Measured properties

composition, source, unit-cell volume
"LuMnO3 (P63cm, Z = 6, 293 K, diffraction)", experimental, "358.7 Å³, or 11.96 Å³ per atom"
"SrC2 (I4/mmm, Z = 2, diffraction)", experimental, "114.5 Å³, or 19.09 Å³ per atom"
"BaRh2 (C15, Fd-3m, 24 atoms per cell)", experimental, "484.1 Å³, or 20.17 Å³ per atom"
"CrO2 (P42/mnm, Z = 2, diffraction)", experimental, "57.01 Å³, or 9.50 Å³ per atom"
"C3H7O2N (P212121, 52 atoms per cell, 23 K, diffraction)", experimental, "421.1 Å³, or 8.10 Å³ per atom"
"BPd2 (Pnnm, 6 atoms per cell, diffraction)", experimental, "74.8 Å³, or 12.47 Å³ per atom"
"Ti5Si3 (hexagonal, P63/mcm, 16 atoms per cell)", experimental, "246.8 Å³, or 15.43 Å³ per atom"
"Hg (R-3m, 3 atoms per cell, solid mercury, hexagonal axes, below melting point)", experimental, "69.65 Å³, or 23.22 Å³ per atom"
"Ga (Cmce, 8 atoms per cell, diffraction)", experimental, "156.8 Å³, or 19.59 Å³ per atom"
"Na2MoO4 (Fd-3m, 56 atoms per cell, 298 K, time-of-flight neutron powder diffraction)", experimental, "755.8 Å³, or 13.50 Å³ per atom"
"HPbClO (Pnma, Z = 4, diffraction)", experimental, "277.3 Å³, or 17.33 Å³ per atom"
"Fe2Nb (C14, P63/mmc, 12 atoms per cell, 298 K)", experimental, "159.3 Å³, or 13.28 Å³ per atom"